Simulation summary

According to r²SCAN+rVV10, Au3NbTe4 [P-43m] has a frequency-pressure slope of the highest phonon mode of -0.3 cm-1/GPa, a mode gamma of the highest-energy phonon of -0.04, a lowest mode Grüneisen constant from 50 cm-1 upwards of -0.3 and a bulk modulus of 33 GPa.
According to DFT (r2SCAN), CeB2C [#166] has a frequency-pressure slope of the highest phonon mode of 6.4 cm-1/GPa, a mode gamma of the highest-energy phonon of 0.73, a lowest mode Grüneisen constant from 50 cm-1 upwards of -0.23 and a bulk modulus of 154 GPa.
According to DFT (r2SCAN), ilmenite-type LiNbO3 [#148] has a frequency-pressure slope of the highest phonon mode of 2.4 cm-1/GPa, a mode gamma of the highest-energy phonon of 0.25, a lowest mode Grüneisen constant from 50 cm-1 upwards of 0.25 and a bulk modulus of 84 GPa. When LiNbO3 (R3c) is measured, the bulk modulus is 112 GPa.
At the DFT (r2SCAN) level, Nb2F5 [#229] shows a frequency-pressure slope of the highest phonon mode of 2.6 cm-1/GPa, a mode gamma of the highest-energy phonon of 0.33, a lowest mode Grüneisen constant from 50 cm-1 upwards of -0.9 and a bulk modulus of 75 GPa.
At the DFT (r2SCAN) level, TiP2 [#62] shows a frequency-pressure slope of the highest phonon mode of 4.0 cm-1/GPa, a mode gamma of the highest-energy phonon of 1.28, a lowest mode Grüneisen constant from 50 cm-1 upwards of 0.6 and a bulk modulus of 135 GPa.
At the DFT (r2SCAN) level, LaFe4P12 [#204] shows a frequency-pressure slope of the highest phonon mode of 4.3 cm-1/GPa, a mode gamma of the highest-energy phonon of 1.66, a lowest mode Grüneisen constant from 50 cm-1 upwards of 0.57 and a bulk modulus of 163 GPa. As measured, it has a bulk modulus of 150 GPa (powder, high-pressure synchrotron XRD).
At the DFT (r2SCAN) level, alpha-NaFeO2-type SrHfN2 [#166] shows a frequency-pressure slope of the highest phonon mode of 4.2 cm-1/GPa, a mode gamma of the highest-energy phonon of 1.14, a lowest mode Grüneisen constant from 50 cm-1 upwards of 1.13 and a bulk modulus of 168 GPa.
According to r²SCAN+rVV10, Ag2BeSnTe4 [#121] has a frequency-pressure slope of the highest phonon mode of 17.3 cm-1/GPa, a mode gamma of the highest-energy phonon of 1.85, a lowest mode Grüneisen constant from 50 cm-1 upwards of -0.5 and a bulk modulus of 49 GPa.
At the DFT (r2SCAN) level, Ba3MgPtO6 [#167] shows a frequency-pressure slope of the highest phonon mode of 5.0 cm-1/GPa, a mode gamma of the highest-energy phonon of 0.92, a lowest mode Grüneisen constant from 50 cm-1 upwards of 0.8 and a bulk modulus of 109 GPa.
At the DFT (r2SCAN) level, CaNiIn2 [#63] shows a frequency-pressure slope of the highest phonon mode of 6.2 cm-1/GPa, a mode gamma of the highest-energy phonon of 2.03, a lowest mode Grüneisen constant from 50 cm-1 upwards of 0.9 and a bulk modulus of 62 GPa.
According to r²SCAN+U, BiMnVO5 [#2] has a frequency-pressure slope of the highest phonon mode of -3.9 cm-1/GPa, a mode gamma of the highest-energy phonon of -0.23, a lowest mode Grüneisen constant from 50 cm-1 upwards of -0.25 and a bulk modulus of 51 GPa.
According to DFT (r2SCAN), Zr4SiN2 [#63] has a frequency-pressure slope of the highest phonon mode of 4.7 cm-1/GPa, a mode gamma of the highest-energy phonon of 1.67, a lowest mode Grüneisen constant from 50 cm-1 upwards of 0.8 and a bulk modulus of 184 GPa.